First-principles data

According to r²SCAN, Li2PbSiSe3S (space group Cm, #8) has an E_above_hull of 14 meV per atom, a cohesive energy per atom of 3.62 eV atom⁻¹, a density ρ of 4.69 g cm⁻³ and a formation energy E_f calculated with spin–orbit coupling (SOC) of -0.941 eV atom⁻¹.
According to r²SCAN, the V_Zn-V_Zn associate in ZnO (remark: v_Zn–v_Zn(-4) may not be converged) has a pair binding energy ((V_Zn-V_Zn)⁻⁴ from V_Zn⁻² + V_Zn⁻², isolated defects minus complex) of -1.40 eV.
At the r²SCAN+rVV10 level, Ag2AuPSe4 (space group I-4, #82) shows a mean Bader effective charge QB of Ag of 0.36 e, a mean Bader effective charge QB of Au of 0.05 e, a mean Bader effective charge QB of P of 0.51 e and a mean Bader effective charge QB of Se of -0.32 e.
According to SCAN, SnPtO4 (space group I4_1md, #109) has a directionally averaged hole effective mass (harmonic mean) of 2.052 m_e.
According to r²SCAN+U shifted to the HSE06 gap, TiV3O9 (space group Cc) has a refractive index at 589 nm for light polarized at 14° to a of 2.52, a refractive index at 589 nm for light polarized along b of 3.11 and a RI at 589 nm (23° from the c axis) of 3.13.
According to r²SCAN, TiW3P4 (space group Pm, #6) has a Vzz at the Ti nucleus of 1.89 ×10²¹ V/m², an EFG asymmetry parameter η at the Ti site of 0.58, a size of the Ti NMR quadrupolar coupling CQ of 11.3 MHz and a frequency of the uppermost Ti NQR line of 2.34 MHz.
At the r²SCAN+U level, Ba3SrU2O9 (space group C2, #5) shows a density ρ of 7.16 g cm⁻³.
According to HSE06, TaNb3W3Mo (space group R3m, #160) has a density of states N(E) averaged over approximately EF ± 0.4 eV of 0.630 states/eV per atom.
At the r²SCAN+SOC level, YCu3S3 (space group P-31m) shows an intrinsic S at T = 900 K (DOS scattering model) of 499 uV/K.
At the HSE06+D3(BJ) level, AlS (space group R-3m, #166) shows a frequency of the lowest Γ-point optical mode (negative values denote imaginary frequencies) of 91.64 cm^-1.
At the r²SCAN with HSE06 band edges level, the point defect V_O in MgHfMoO6 (space group P4_2nm, #102) (Wyckoff site 4c, atomic coordinates 0.21, 0.21, 0.17) (remark: further charges may be stable) shows a number of unpaired electrons in the +2 charge state of 0.00 and a number of unpaired electrons in the +1 charge state of 1.
At the r²SCAN+SOC level, LaMgAuP2 (space group P3m1, #156) (remark: The undoped crystal's own electrons and holes change the coefficient by 10 μV/K or more up to 10¹⁸ per cm³ at 600 K and up to 10¹⁹ at 900 K, and the second set's often at heavier doping and lower temperature too. Those values hang on the gap, and on giving electrons and holes the same relaxation time. r2SCAN usually makes a gap too narrow. HSE06 gives these bands a gap of 0.81 eV) shows a Seebeck coefficient along a at zero doping and T = 600 K of 87 uV/K, a Seebeck coefficient along a at zero doping and T = 900 K of 68 uV/K, a Seebeck tensor component Scc at 600 K without doping of -235 uV/K and a Seebeck tensor component Scc at 900 K without doping of -145 uV/K.
At the HSE06+SOC level, holes in the valence band of Rb2O2H2SeCl4 (space group Cmc2_1, #36) shows a (S²σ/τ)_max at T = 300 K of 8.2 ×10¹⁰ W/(m K² s), a (S²σ/τ)_max at T = 600 K of 18 ×10¹⁰ W/(m K² s) and a (S²σ/τ)_max at T = 900 K of 23 ×10¹⁰ W/(m K² s).
At the PBEsol level, Be2Mg3Se2Te3 (space group R3m) shows a CBM effective mass of 0.22 m_e.
When BiVO4 (C2/c) is measured, the thermal conductivity is 1.74 W/(m K) (polycrystal, 96% dense, 295 K, laser flash diffusivity with DSC heat capacity). At the r²SCAN level, tetragonal zircon BiVO4 (space group I4_1/amd, #141) (T/K = 300) shows a lattice thermal conductivity along the a axis of 1.6 W m⁻¹ K⁻¹, a lattice contribution to the b-axis thermal conductivity of 1.6 W m⁻¹ K⁻¹ and a κL,c of 2.4 W m⁻¹ K⁻¹.
According to r²SCAN, FeCuZn4 (space group C2/m) has a mean Bader effective charge QB of Fe of 0.08 e, a mean Bader effective charge QB of Cu of -0.18 e and a mean Bader effective charge QB of Zn of 0.03 e.